compound, space group, system, functional, remark, result, experiment
K3AuPo2, R-3c, -, r2SCAN+rVV10, -, lowest optical phonon frequency at Γ 36 cm⁻¹; highest phonon frequency at Γ with the non-analytical term correction 170 cm⁻¹, -
rhombohedral sodium azide, -, at 2.5 gigapascals, r2SCAN, -, V/N 13.1 Å³ per atom, -
monoclinic CsAgBi₂O₄, C2/m, -, r2SCAN, -, formation energy per atom -1.13 eV/atom, -
trigonal diniobium carbide, P3̄m1, -, revPBE, -, V/N 14.3 Å³ per atom, -
rhombohedral NaNdS₂, R3̄m, -, PBE, -, unit-cell edge length a 4.130 Å; c-axis length 19.89 Å; mass per unit volume 3.922 g cm⁻³; ⟨dNN⟩ 2.867 Å; separation of the closest pair of atoms 2.828 Å, "a = 4.089, c = 20.024 Å (powder, diffraction)"
monoclinic Ga₂Al₂P₃As, Pm, (100)-plane biaxial strain: +3.6%, PBEsol, doubtful, ε(0) 13.2, -
monoclinic Li₄CaSn₄Te₇, P2₁/m, -, r2SCAN+rVV10, -, V/N 28.7 Å³ per atom, -
In2S, P-3m1, -, r2SCAN+rVV10, -, V/N 24.8 Å³ per atom, -
monoclinic InGa₂Se₃, Cm, "isolated sheet, layer number N = 1", r2SCAN+D3(BJ), -, cleavage energy Ecl 0.26 J m⁻², -
10^20.1 cm⁻³ Ga-doped Ge–50 at.% Si grown at a temperature of 900 °C, -, -, VASP (PBEsol with hybrid band edges), -, log10 of the hole concentration in cm⁻³ 20.10; acceptor ionization energy 0.0256 eV; dopant supersaturation -0.0697 eV, -
hexagonal TaWS₄, P6̄m2, "Cl replacing S (next to 3 W), sublattice concentration 1/16", optB88-vdW, -, electronic density of states near the Fermi level (within about 0.4 eV) 0.386 states/eV per atom, -
triclinic NaSbBr₂F₂, P1, -, r2SCAN, -, calculated direct band gap 3.64 eV, -
platinum dioxide, -, "isolated sheet, bilayer, one layer rotated by 180°, O over deeper-lying O", LDA, -, adhesion energy between the two layers 0.211 J m⁻², -
4H-silver, P6₃/mmc, (0001)-plane biaxial strain: -1.5%, PBE, -, electronic density of states near the Fermi level (within about 0.2 eV) 0.275 states/eV per atom; Fermi-surface average of vF 13.78 10⁵ m/s; average in-plane stress (σxx + σyy)/2 (tensile > 0) -2.796 GPa, -
AlZrCSi, P4/mmm, -, PBEsol, without LO-TO splitting, highest Γ-point phonon frequency 475 cm⁻¹, -
tetragonal Mn₃FePt₅Ga, P4/nmm, -, r2SCAN, -, formation energy per atom -0.66 eV/atom, -